First-principles data

Ir1 O6 Ti1 Y1 in C2/c, No. 15 was studied in r2SCAN, where its elastic stiffness C11 equals 288 GPa, its elastic stiffness C12 equals 142 GPa, its elastic stiffness C13 equals 125 GPa, its elastic stiffness C22 equals 236 GPa, its elastic stiffness C23 equals 135 GPa and its elastic stiffness C33 equals 189 GPa.
P4bm Ba₂TiSi₂O₈ (100) covered by I4₁/amd titanium dioxide (112) was studied in r2SCAN+rVV10, where its work of separation (WoS) equals 0.761 J m-2, its shortest nearest-neighbor distance across the interface equals 1.95 Å and its potential step due to the interface dipole equals 2.41 eV.
CB electrons in Cd1 Cu1 Ga1 S3 in Cm, No. 8 was studied in r2SCAN+SOC (remark: The undoped crystal's own electrons and holes change the coefficient by 10 μV/K or more up to 10¹⁸ per cm³ at 900 K, and the second set's often at heavier doping and lower temperature too. Those values hang on the gap, and on giving electrons and holes the same relaxation time. r2SCAN usually makes a gap too narrow. HSE06 gives these bands a gap of 1.42 eV), where its absolute Seebeck coefficient S(T = 300 K) at doping level N = 1e+18 cm⁻³ equals -252 uV/K, its absolute Seebeck coefficient S(T = 300 K) at doping level N = 1e+19 cm⁻³ equals -95 uV/K and its absolute Seebeck coefficient S(T = 300 K) at doping level N = 1e+20 cm⁻³ equals -28 uV/K.
Br on Se's site in wurtzite CdSe in P63mc (in the growth that favours it most) was studied in r2SCAN+rVV10 with HSE06 band edges (remark: further charges may be stable), where its charge-state +1 formation energy (EF at the VB maximum) equals -1.01 eV and its charge-state 0 formation energy (EF at the VB maximum) equals 0.56 eV.
Ag1 Cu1 Ir1 O4 in Imma, No. 74 was studied in r2SCAN, where its mass per unit volume equals 8.28 g/cm^3.
Ag1 Cu1 Sb1 in I4/mmm, No. 139 was studied in r2SCAN, where its bare conduction-electron plasma energy Ep equals 5.94 eV, its lowest principal unscreened plasma frequency equals 5.06 eV, its energy of the lowest plasmon mode equals 13.74 eV, its plasmonic quality factor −ε1/ε2 at 633 nm equals 0.23, its solar absorptance αs (opaque) equals 35 % and its fraction of daylight transmitted by a 10-nm-thick film equals 27 %.
Within r2SCAN+rVV10 with HSE06 band edges, a vacant P site (Va_P) in Cd1 In1 P1 S1 in R3m, No. 160 (remark: further charges may be stable) is found to have an emission bandwidth at 300 K for hole capture by a center of charge 0 of 0.37 eV.
Within r2SCAN, La1 Ru1 Zn11 in C2/m, No. 12 is found to have a bulk modulus B0 of 96 GPa.
Within r2SCAN, Ca2 Ga1 Zn5 in Cmcm, No. 63 is found to have a bare plasma frequency ωpl of 4.09 eV, a Fermi velocity vF (rms) of 5.10 ×10⁵ m/s, a ρ·λ of 16.3 ×10⁻¹⁶ Ω m², a minimum plasma energy ħω_p of 3.33 eV, a highest plasma frequency ωp in any direction of 4.72 eV and a product of resistivity and electron mean free path along the most favourable axis of 12.5 ×10⁻¹⁶ Ω m².
I4/mcm ditungsten boride (211)/Pm3̄m barium stannate (100) was studied in r2SCAN+rVV10 with HSE06 band edges (remark: this method failed a lab check: a barrier's change between two metals on one substrate), where its electron Schottky barrier equals -0.618 eV and its hole Schottky barrier equals 3.20 eV.
Si6C5Sn in P3m1 (at 0.5 GPa) was studied in vdW-DF-C09, where its D(E) averaged from about 0.4 eV below to about 0.4 eV above EF equals 0.244 states/eV per atom.
Au2 F19 Sb3 Xe2 in P1̄, No. 2 was studied in r2SCAN+rVV10, where its VB1–VB2 splitting equals 0.65 eV.
Ge1 Hf1 O4 in I4₁/amd, No. 141 was studied in PBEsol, where its harmonic mean of the directional hole effective masses equals 2.378 m₀, its arithmetic mean of the Voigt and Reuss shear moduli equals 89.65 GPa, its modulus of elasticity (Hill average) equals 235.8 GPa, its elastic tensor component C11 equals 374.6 GPa, its elastic tensor component C12 equals 80.58 GPa and its elastic tensor component C13 equals 143.2 GPa.
SrIn2Ge2 in P-3m1 was studied in r2SCAN, where its CIE L* equals 77, its a* value equals 1, its CIELAB yellow-blue coordinate b* equals -6 and its metric chroma C*ab equals 7.
Within r2SCAN+rVV10 with HSE06 band edges, I4/mmm molybdenum disilicide (001)/Amm2 barium titanate (100) (remark: this method failed a lab check: a barrier's change between two metals on one substrate) is found to have an electron Schottky barrier of 0.15 eV and a hole Schottky barrier of 3.36 eV.
Within r2SCAN, Be2 Mg1 S3 in Cc, No. 9 is found to have a convex hull distance ΔE_hull of 66 meV/atom, a cohesive energy (E_coh) of 4.34 eV/atom and a mass per unit volume of 2.27 g/cm^3.
Within r2SCAN with HSE06's shift, amorphous 47.1Ta₂O₅–52.9HfO₂ (mol%) (remark: a learned potential made the glass) is found to have a theoretical optical band gap (Tauc) of 4.785 eV and an index of refraction at 633 nm of 2.056.
Ag1 H3 I1 N1 in P2₁/m, No. 11 was studied in HSE06, where its theoretical minimum direct band gap equals 3.24 eV, its theoretical band gap including spin-orbit coupling equals 3.09 eV and its theoretical SOC-corrected minimum direct gap equals 3.20 eV.
GeI2 in P63mc was studied in HSE06, where its theoretical minimum direct band gap equals 2.62 eV, its theoretical band gap including spin-orbit coupling equals 2.43 eV and its theoretical SOC-corrected minimum direct gap equals 2.43 eV. Experiment gives GeI2 (P-3m1) a band gap of 2.59 eV (optical measurement).
Cu2SiSe3 in Cmc21 was studied in r2SCAN (remark: signs depend on the cell's orientation), where its piezoelectric stress constant (e15) equals 0.02 C/m2, its piezoelectric stress constant (e24) equals 0.07 C/m2, its piezoelectric stress constant (e31) equals 0.02 C/m2, its piezoelectric stress constant (e32) equals -0.09 C/m2 and its piezoelectric stress constant (e33) equals -0.21 C/m2.
Within r2SCAN, Zn2AuAlSe4 in R-3m is found to have a theoretical minimum direct band gap of 1.53 eV.
Au2 Te3 Zr1 in C2/m, No. 12 was studied in r2SCAN+rVV10, where its mean atomic volume equals 27.1 Å³/atom.
Within PBEsol, In4TeS3 in Pm is found to have a theoretical band-gap energy of 0.44 eV.
Within LDA, a Cd atom occupying a Si lattice site (Cd_Si) in beta-Y₂Si₂O₇ (on 1 of 6 sublattice sites) is found to have a theoretical largest gap near EF of 3.587 eV and a theoretical highest occupied to lowest unoccupied eigenvalue gap of 0.051 eV.
Li2 Rb2 Te4 Th1 in C2/m, No. 12 was studied in r2SCAN+rVV10, where its average electron effective mass equals 0.71 m₀.
Be2 F8 Rb1 Tl1 in C2/m, No. 12 was studied in r2SCAN shifted to the HSE06 gap, where its direct-transition absorption onset at α = 1 × 10⁴ cm⁻¹ equals 5.39 eV, its theoretical absorption onset energy minus bandgap equals 0.11 eV, its direct-transition absorption onset at α = 10 × 10⁴ cm⁻¹ equals 6.03 eV, its absorption coefficient at 589 nm from direct transitions equals 0.00 per μm and its photovoltaic efficiency limit of a 0.5 μm film from direct optical transitions equals 0.0 %.
Mg2ZnO3 in C2/m was studied in rigid-ion Morse (force field), where its mean atomic volume equals 9.4 Å³/atom.
Within r2SCAN, CaIrGa3 in I4mm is found to have a ⟨V_Bader⟩(Ca) of 14.1 Å3, a ⟨V_Bader⟩(Ir) of 27.1 Å3 and a ⟨V_Bader⟩(Ga) of 18.3 Å3.
VSi2 on SiGe(001) was studied in r2SCAN, where its interface energy E_int equals 1.67 J m-2.
Cl5 Cs1 Sr1 Tl2 in Immm, No. 71 was studied in r2SCAN+rVV10 shifted to the HSE06 gap, where its direct-transition absorption onset at α = 1 × 10⁴ cm⁻¹ equals 5.12 eV, its theoretical absorption onset energy minus bandgap equals 0.03 eV, its direct-transition absorption onset at α = 10 × 10⁴ cm⁻¹ equals 5.35 eV, its absorption coefficient at 589 nm from direct transitions equals 0.00 per μm and its photovoltaic efficiency limit of a 0.5 μm film from direct optical transitions equals 0.0 %.
Mg1 O6 Sn1 Te1 in P3̄1c, No. 163 was studied in r2SCAN, where its mean Mg on-site force constant equals 95 N/m, its mean Sn on-site force constant equals 459 N/m, its mean Te on-site force constant equals 768 N/m and its mean O on-site force constant equals 245 N/m.
F on O's site in amorphous TeO2 was studied in HSE06 (remark: this method missed its lab check; a learned potential made the glass), where its site-to-site standard deviation of the vertical transition level (0 → +1) relative to the valence band maximum equals 0.40 eV and its site-to-site standard deviation of the vertical transition level (0 → -1) relative to the valence band maximum equals 0.38 eV.